Calculated properties

We ran PBE0 on monoclinic TlGaSe2 in C2/c and found that its formation energy per atom is -0.7 eV/atom.
When Sr2YCu2CoO7 in Fmmm is calculated with r2SCAN+U, the formation energy per atom is -2.2 eV/atom.
When Lu5AlTeO12 in C2 is calculated with HSE06, the volume is 12 Å³ per atom.
We ran r2SCAN+U on K2PbUCl8 in P2/m and found that its E_hull is 62 meV atom⁻¹ and its ρ_calc is 3.23 g/cm3.
When Cr4CoRh in F-43m is calculated with MS-B86bl, the DOS within ~0.2 eV of E_F is 0.745 states/eV per atom.
When SrZn2As2 (strontium zinc arsenide) in Pnma is calculated with r2SCAN + spin-orbit coupling, the spin-orbit-induced spin splitting in the valence band is 0.00 meV, the valence-band spin-splitting constant is 0.00 eV Å, the conduction-band spin splitting is 0.00 meV and the conduction-band spin-splitting coefficient α is 0.00 eV Å.
When rhombohedral Bi (under uniaxial strain of +3% in the [1-100] direction) is calculated with PBEsol (remark: doubtful: it relaxed to a cell whose proportions differ from the given one's by over 8%), the DOS within ~0.2 eV of E_F is 0.092 states/eV per atom, the elastic strain energy is 0.475 meV atom⁻¹ and the uniaxial stress (tension positive) is -0.353 GPa.
In the lab, CrSiTe3 (R-3) shows a band gap of 0.4 eV (layered rhombohedral R-3, single crystal, 300 K, UV-visible absorption). We ran HSE06 on CrSiTe3 in R-3 and found that its computed energy band gap is 0.9 eV.
When ordered Hg0.25Cd0.75Se in P-43m is calculated with HSE06, the computed smallest direct band-gap energy E_g,dir is 1.06 eV.
When C10H22Cl4Se2Sn in C2/c is calculated with r2SCAN+rVV10, the NN C–H separation is 1.09 Å, the NN C–Se separation is 1.96 Å and the NN Sn–Cl separation is 2.41 Å.
When Cs4La3SmSe8 (cesium lanthanum samarium selenide) in R-3m is calculated with r2SCAN+rVV10, the effective hole mass parallel to the ab plane is 0.79 m₀ and the m*_h,∥c is 3.5 m₀.
We ran r2SCAN on Ca2AgWO6 (calcium silver tungsten oxide) in P1 and found that its total magnetic moment per atom is 0.0 μB/atom.